Calculated properties

Within PBE0@PBE, wurtzite AlAs (space group P63mc) (-1% uniaxial strain along [0001]) is found to have a calculated bandgap of 3.02 eV. Experimentally, unstrained AlAs (F-43m) has a band gap of 2.17 eV (298 K).
Sr<sub>2</sub>NiCuSb<sub>2</sub> (space group P-6m2) (ε<sub>biax</sub> = +2.4% in the (0001) plane, all other strains zero) was studied in HSE06, where its calculated bandgap equals 0.00 eV.
CdPb<sub>3</sub>S<sub>2</sub>Se<sub>2</sub> (space group Pmm2) was studied in HISS, where its calculated bandgap equals 0.69 eV.
orthorhombic Sr<sub>2</sub>ScGaO<sub>5</sub> was studied in r2SCAN, where its calculated bandgap equals 3.44 eV.
Within GW (G₀W₀@LDA), K<sub>2</sub>SrSnS<sub>4</sub> (space group I-42m) is found to have a calculated bandgap of 3.79 eV.
CaAl4O7 (space group C2/c) was studied in HSE06, where its calculated bandgap equals 5.83 eV.
Within HSE06, ordered GeZr<sub>0.5</sub>Ti<sub>0.5</sub>O<sub>4</sub> (space group Cmm2) is found to have a calculated bandgap of 3.61 eV.
Within rVV10, WO<sub>2</sub> (space group I4/mmm) is found to have a calculated bandgap of 0.00 eV.
Within HSE06, RhTe<sub>6</sub>I<sub>3</sub> (space group R-3c) is found to have a calculated bandgap of 1.43 eV.
GaAl<sub>2</sub>AsP<sub>2</sub> (space group Cm) was studied in HSE06, where its calculated bandgap equals 2.18 eV.
ordered SiS<sub>0.5</sub>Se<sub>1.5</sub> (space group Cm) was studied in HSE06+D3, where its calculated bandgap equals 3.21 eV.
AgMnP<sub>2</sub>S<sub>6</sub> (space group C2) was studied in HSE06, where its calculated bandgap equals 0.45 eV.
Within r2SCAN, BaY2O2 (space group I4/mmm) is found to have a calculated bandgap of 0.00 eV.
Within HSE06, RbAg<sub>2</sub>TaTe<sub>4</sub> (space group Pna2<sub>1</sub>) is found to have a calculated bandgap of 1.97 eV.
Within HISS, full-Heusler ZrRu<sub>2</sub>Sn ((001)-plane biaxial strain: -1%) (remark: doubtful) is found to have a calculated bandgap of 0.75 eV.
Within GW (G₀W₀@r2SCAN), SrO (space group Pm-3m) is found to have a calculated bandgap of 5.05 eV. Measurements on SrO (rocksalt, Fm-3m) find a band gap of 6.1 eV (powder, O K-edge XES and XAS).
Within PBE0, RbCrSnSe<sub>4</sub> (space group P1) (67% unlike-species pairs, P1 ordering) is found to have a calculated bandgap of 1.67 eV.
CuPt-ordered In<sub>0.5</sub>Ga<sub>0.5</sub>Sb was studied in HSE06 (remark: without spin-orbit coupling), where its calculated bandgap equals 0.16 eV. In the lab, In0.5Ga0.5Sb (alloy, F-43m) shows a band gap of 0.43 eV.
Within HSE06, Tl<sub>2</sub>CeNpSe<sub>4</sub> (space group P2/m) is found to have a calculated bandgap of 1.77 eV.
Co<sub>2</sub>IrO<sub>6</sub> (space group P4<sub>2</sub>/mnm) was studied in r2SCAN+U, where its calculated bandgap equals 0.12 eV.
rhombohedral Na₃Sc₃USe₈ (space group R3̄m) was studied in HSE06, where its calculated bandgap equals 2.12 eV.
Within HSE06, ordered Ta<sub>0.5</sub>Nb<sub>0.5</sub>Mo (space group F-43m) is found to have a calculated bandgap of 0.00 eV.
Within AM05, Mo<sub>3</sub>Ir (space group P2/m) is found to have a calculated bandgap of 0.00 eV. When Mo3Ir (Pm-3n) is measured, the band gap is 0 eV (a metal, no gap).
K<sub>6</sub>H<sub>4</sub>S (space group Cmcm) was studied in HSE06, where its calculated bandgap equals 3.46 eV.